Computed values

Zn2MgS2Se (I-4m2) by DFT-PBEsol (remark: without LO-TO splitting) => highest Γ-point phonon frequency 363 cm^-1
In2Th3I14 (C2) by r2SCAN+rVV10 => mass density 5.76 g/cm3, formation energy with respect to competing phases 62 meV/atom, cohesive energy 3.50 eV per atom
fluorite-type CoSi2 (Fm-3m), +1.5% strain applied along the [001] axis by PBE+rVV10L (remark: without LO-TO splitting) => highest Γ-point phonon frequency 334 cm^-1
nickelphosphide (Ni3P) by DFT (r2SCAN) => √⟨v_F²⟩ 2.28 10⁵ m/s
AlGa3As3Sb (Cm), applied [010]–[100] shear of +1.8% by DFT-PBEsol => E(ε) − E(0) 0.754 meV/atom, τ 0.553 GPa
Fe7Ge (Im-3m), double counting: fixed, kelvin: 1200 by PBEsol+DMFT at 1200 K with a fixed double counting => smaller of the magnetic-ion shares of the valence and conduction band edge states in DMFT, taken as 0 when no gap exists or a wide band sets it 0.0 %
V5Mg3B12 (P-6m2) by DFT (r2SCAN) => formation energy from the elements -0.59 eV per atom
LiLu4RhSi4 (P21/m) by DFT-PBE => net magnetization 0.00 μB/atom
Rb2PoBr6 (Fm-3m) by r2SCAN+rVV10 => net magnetization 0.00 μB/atom
hexagonal diamond Si (P63/mmc), +2% biaxial strain in the (0001) plane by DFT-PBEsol => elastic modulus C33 198.6 GPa, elastic modulus C44 47.21 GPa, E(ε) − E(0) 10.89 meV/atom, average of the two in-plane principal stresses (tension taken as positive) 4.231 GPa, Poisson's ratio (Hill) 0.206, aggregate compressional wave velocity VP 8.430 km/s; vs measured: unstrained Si (Fd-3m): Poisson's ratio = 0.23 (substrate, approximate), longitudinal speed of sound = 9.04 km/s
BaTiO3 (R3m) by DFT (r2SCAN) => atomic volume 26.9 Å^3/atom; vs measured: BaTiO3 (Pm-3m): volume = 12.87 Å³/atom (diffraction)
PbMnO4B (Pnma) by DFT (r2SCAN) => atomic volume 12.4 Å^3/atom; vs measured: volume = 12.30 Å³/atom (299 K, diffraction)
cubic inverse perovskite SnBa3N by DFT (r2SCAN) (remark: the magnetic order is undecided) => net magnetization 0.00 μB/atom
AlYGe (I4_1md) by DFT-PBE (remark: doubtful) => average DOS within approximately ±0.2 eV of the Fermi level 0.132 states/eV per atom
low cristobalite (SiO2), (001) surface plane, thickness t = 5.3 Å by DFT-PBEsol => surface energy σ 2.09 J m⁻²; vs measured: SiO2 (phase not stated): mean surface energy = 0.2577 J/m² (powder, filler surface in air, sum of dispersion and polar components, gravimetric wetting measurement)
LuCsTe2 (P6_3/mmc) by DFT (r2SCAN) => formation energy from the elements -1.55 eV per atom